First-principles data

Compound  Space group  System  Method  Remark  Result
Mg2CdO3  P-3m1, No. 164  pH: 7  a Pourbaix diagram (r²SCAN, with tabulated energies of ions and oxides)  -  Gibbs free energy relative to the stable Pourbaix phases at 1.23 V and pH 7 0.39 eV per atom; fraction of non-O, non-H atoms dissolved or released as gas at pH 7 and 1.23 V 100 %; volume of O-bearing solid corrosion products normalized to the volume of material consumed (pH 7, 1.23 V) 0.0
Fe5Ga  C2/m, No. 12  -  r²SCAN+SOC  -  magnetization due to electron spin 2.05 T
Cu2CrTi3S8  R-3m  -  r²SCAN  -  avg. Bader charge (Cu) 0.62 e; avg. Bader charge (Cr) 1.40 e; avg. Bader charge (Ti) 1.82 e; avg. Bader charge (S) -1.01 e
NZP-type RbTi2(PO4)3  -  -  HSE  -  isotropic shear modulus 64.6 GPa; tensile modulus (isotropic) 167 GPa; Poisson's ratio (polycrystalline average) 0.290; elastic modulus C11 187 GPa; elastic modulus C12 77.1 GPa; elastic modulus C13 111 GPa
vertical SiH/BiOBr heterostructure of monolayers  -  -  HSE06 with r²SCAN's spin-orbit shift  -  theoretical bandgap of BiOBr 3.08 eV; theoretical bandgap of SiH 2.91 eV
SrLa2Pd4Ge4  Immm, No. 71  -  r²SCAN  -  electric field gradient V_zz at Sr -1.26 ×10²¹ V/m²; asymmetry parameter η of the Sr EFG tensor 0.65; modulus of the strontium nuclear quadrupole coupling e²Qq/h 9.30 MHz; highest nuclear quadrupole resonance frequency of strontium 1.50 MHz; electric field gradient V_zz at La 4.35 ×10²¹ V/m²; asymmetry parameter η of the La EFG tensor 0.70
HfRh5In4  P4/mmm, No. 123  -  r²SCAN  -  electric field gradient V_zz at Hf 7.95 ×10²¹ V/m²; asymmetry parameter η of the Hf EFG tensor 0.00; modulus of the hafnium nuclear quadrupole coupling e²Qq/h 648 MHz; highest nuclear quadrupole resonance frequency of hafnium 139 MHz
Ag2CuSbSe4  I-4, No. 82  -  r²SCAN  -  lowest Γ-point phonon frequency excluding acoustic modes (imaginary reported as negative) 17.37 1/cm; directionally averaged lattice thermal conductivity κ_L at 300 K 0.501 W m⁻¹ K⁻¹; phonon thermal conductivity perpendicular to the c-axis at 300 K 0.513 W m⁻¹ K⁻¹; lattice thermal conductivity κ_L along c at 300 K 0.476 W m⁻¹ K⁻¹; Tr(κ_L)/3 at 300 K with zero isotopic mass variance 0.501 W m⁻¹ K⁻¹
Ca2PbPtO6  P21/c, No. 14  -  r²SCAN  -  mean atoms-in-molecules (AIM) basin volume for Ca 11.5 Å^3; mean atoms-in-molecules (AIM) basin volume for Pb 13.9 Å^3; mean atoms-in-molecules (AIM) basin volume for Pt 12.5 Å^3; mean atoms-in-molecules (AIM) basin volume for O 12.8 Å^3
TaS2/single-layer WSi2N4 contact  -  -  r²SCAN+rVV10  -  ideal work of separation (unrelaxed) 0.335 J/m^2; interfacial spacing 3.31 Å; contact work function 6.12 eV; ΔE_vac on adding the sheet -0.916 eV
CaGeSiO5  C2/c, No. 15  Sb incorporated on the Ge sublattice (Sb_Ge), at the chemical potential limit most favorable to the defect  r²SCAN with HSE06 band edges  -  charge-state +1 formation energy (E_F at the VB maximum) -2.75 eV; charge-state 0 formation energy (E_F at the VB maximum) 2.02 eV; charge-state -1 formation energy (E_F at the VB maximum) 6.28 eV
Rb3Ag2UCl9  C2/m, No. 12  -  r²SCAN+U  -  E_form -1.78 eV per atom
amorphous germanium tantalum oxide (Ta/(Ge+Ta) = 0.4)  -  -  r²SCAN with HSE06's shift  a learned potential made the glass  theoretical Tauc gap 5.068 eV; index of refraction (n) for 633 nm light 1.842
Pd6Cu2Ge  C2/m, No. 12  (100) slab, 8.0 Å thick layer  r²SCAN+SOC  -  work function φ 4.57 eV
CdTe  P42/mnm, No. 136  [001]–[110] shear strain: +3.38%  PET-OMat-S (machine-learned potential)  -  energy difference ΔE with respect to the unstrained lattice 1.237 meV per atom; shearing stress 0.312 GPa
La5MgRe3O16  P-1  -  r²SCAN  -  bulk modulus B 149 GPa